First-principles data

| Crystal | Symmetry | System | Functional | Remark | Result | experiment |
|---|---|---|---|---|---|---|
| monoclinic Ac₃Si₂S₈I | C2/c, no. 15 | vacant sulfur site, 8f (0.22, 0.43, 0.41), growth conditions giving the lowest defect formation energy | r²SCAN+rVV10 with HSE06 band edges | further charges may be stable | formation energy (charge +2, Fermi level at VBM) -1.54 eV; formation energy (charge +1, Fermi level at VBM) 0.17 eV; formation energy (charge 0, Fermi level at VBM) 1.56 eV; formation energy (charge -1, Fermi level at VBM) 5.21 eV; formation energy (charge -2, Fermi level at VBM) 8.89 eV | - |
| monoclinic lanthanum hafnium oxide (La₂HfO₅) | C2/c, no. 15 | conduction electrons | r²SCAN+SOC | - | thermopower S with 1e+18 carriers/cm³ at 300 K -482 uV/K; thermopower S with 1e+19 carriers/cm³ at 300 K -287 uV/K; thermopower S with 1e+20 carriers/cm³ at 300 K -116 uV/K; thermopower S with 1e+21 carriers/cm³ at 300 K -24 uV/K | - |
| Ga2Sb2S | P-6m2 | (11-20) surface | r²SCAN+rVV10 | perhaps lowered by a distortion | surface energy 0.30 J/m2 | - |
| hexagonal BiTeCl | P6₃mc, no. 186 | - | HSE06 hybrid DFT | - | formation energy from the elements -0.62 eV atom⁻¹ | formation enthalpy -165 kJ/mol (at 298 K, from vapour pressures) |
| Sr2Mg3In2 | C2/m | - | r2SCAN meta-GGA | - | shear modulus 18.4 GPa; Young's modulus 46.6 GPa; Poisson's ratio σ 0.26; volumetric mass density 3.81 g cm⁻³; bulk modulus (K) 32.3 GPa; A_U 1.0 | - |
| orthorhombic strontium cadmium phosphide (Sr₂CdP₂) | Cmc2₁, no. 36 | - | r²SCAN+rVV10 | - | DOS effective mass m_d* of the conduction band 0.20 mₑ; conduction-band effective DOS at 300 K 2.3e+18 cm⁻³; energy separation between the two lowest conduction bands 0.56 eV; effective mass of a hole (m*_h) 0.52 mₑ; effective hole mass for density of states calculations 0.63 mₑ; VB effective density of states at 300 K 1.3e+19 cm⁻³ | - |
| rhombohedral indium aluminum nitride (InAl₃N₄) | R3m, no. 160 | under biaxial strain of +3.6% in the (0001) plane | r2SCAN meta-GGA | - | elastic strain energy 36.37 meV/atom; half-trace of the in-plane stress tensor (compression negative) 13.29 GPa | - |
| tetragonal intermetallic LaYAg₂Bi₄ | P4mm, no. 99 | - | r²SCAN+rVV10 | - | mean imaginary dielectric constant ε₂ due to interband transitions at wavelengths of 800 to 2500 nm 18 | - |
| rhombohedral thallium manganese chromium selenide (Tl₃MnCr₃Se₈) | R3̄m, no. 166 | - | r2SCAN meta-GGA | - | V_zz at the Tl nucleus -11.5 ×10²¹ V/m²; asymmetry parameter of the electric field gradient at Tl 0.02; V_zz at the Mn nucleus 0.83 ×10²¹ V/m²; asymmetry parameter of the electric field gradient at Mn 0.00; Mn quadrupolar coupling constant C_Q (absolute value) 6.60 MHz; Mn NQR frequency ν_NQR (highest line) 1.98 MHz | - |
| monoclinic UIBr₆ | C2/m, no. 12 | - | r²SCAN+rVV10 | - | average volume per atom 39.3 Å³ per atom | - |
| tetragonal lithium lutetium fluoride (LiLuF₄) | I4₁/a, no. 88 | - | r2SCAN meta-GGA | - | isotropic modulus of rigidity 37.3 GPa; aggregate Young's modulus 99.2 GPa; isotropic Poisson ratio ν 0.328; c11 142 GPa; c12 62.5 GPa; c13 70.7 GPa | - |
| cubic iron germanide (Fe₃Ge) | Pm3̄m, no. 221 | - | r²SCAN+rVV10, for the best-conducting or the mean polarisation | above a zero of ε1 at 1.62 eV that is too damped to count | energy of the lowest-lying plasmon mode for the most conducting or the mean polarization 18.67 eV | - |